composition & method & volume of the unit cell [Å³] \\
\hline
Ni2GeO4 (spinel, Fd-3m, Z = 8) & experiment & 555.4 \\
SrCl2(H2O)6 (P321, Z = 1, neutron diffraction) & experiment & 226.3 \\
Sr10(CrO4)6Cl2 (apatite, P63, Z = 1) & experiment & 650.6 \\
Yb4S3(Si2O7) (tetragonal, I41/amd, 128 atoms per cell, single crystal) & experiment & 1775 \\
LiTi2O4 (Fd-3m, 56 atoms per cell, diffraction) & experiment & 590.8 \\
Pd17Se15 (P432, 64 atoms per cell, diffraction) & experiment & 1193 \\
H14PtC5N2O5 (Pnma, 108 atoms per cell, 291 K, diffraction) & experiment & 932.4 \\
PdFe3N (perovskite-like, M on 1a corner site, Pm-3m, Z = 1) & experiment & 57.78 \\
Ti7Al2O15 (C2/m, 48 atoms per cell, diffraction) & experiment & 486.2 \\
Mg3Pr (BiF3 type, Fm-3m, Z = 4) & experiment & 407 \\
Zr2SN2 (P63/mmc, 10 atoms per cell, powder, diffraction) & experiment & 144 \\
Ca3La3B5O15 (P63mc, Z = 2, diffraction) & experiment & 614 \\
KNO3 (Pnma, Z = 4, 298 K, diffraction) & experiment & 319.1 \\
K2Ta3Cl9 (C2/m, Z = 4, 293 K, diffraction) & experiment & 1417 \\
NaNdSiO4 (Pna21, 84 atoms per cell, diffraction) & experiment & 1012 \\
CaCu5 (CaCu5 type, P6/mmm, Z = 1, at 83.1 at.% Cu) & experiment & 91.75 \\
AlSb (zincblende, F-43m, Z = 4, 300 K) & experiment & 230.7 \\
ZnTiO3 (ecandrewsite (ilmenite type), R-3, hexagonal axes, 30 atoms per cell, powder) & experiment & 310.7 \\
Re (hcp, P63/mmc, 2 atoms per cell, 293 K) & experiment & 29.43 \\
C2NS2Cl3 (P212121, 32 atoms per cell, 173 K, diffraction) & experiment & 668.2 \\
CdCuSe2O6 (P21/c, 40 atoms per cell, 293 K, diffraction) & experiment & 565.2 \\
K3B6O10Cl (R3m, hexagonal axes, 60 atoms per cell, X-ray diffraction) & experiment & 774.8 \\
ZrIn3 (I4/mmm, Z = 2, powder X-ray diffraction) & experiment & 176.6 \\
LuPb2 (I4/mmm, Z = 2, diffraction) & experiment & 180.2 \\
ZnS (hexagonal, P63mc, 4 atoms per cell) & experiment & 78.84 \\
PdF2 (P42/mnm, Z = 2, diffraction) & experiment & 81.87 \\
Rb3Mo2Cl9 (P63/mmc, 28 atoms per cell, diffraction) & experiment & 755.9 \\
ZnCu2GeTe4 (I-42m, Z = 2, powder X-ray diffraction) & experiment & 428.9 \\
Gd (P63/mmc, 2 atoms per cell, 106 K, diffraction) & experiment & 66.1 \\
TiN (rocksalt, Fm-3m, Z = 4) & experiment & 76.12 \\
ZrO2 (tetragonal, P42/nmc, 6 atoms per cell) & experiment & 66.7 \\
YMnO3 (P63cm, 30 atoms per cell, 180 K, diffraction) & experiment & 371.1 \\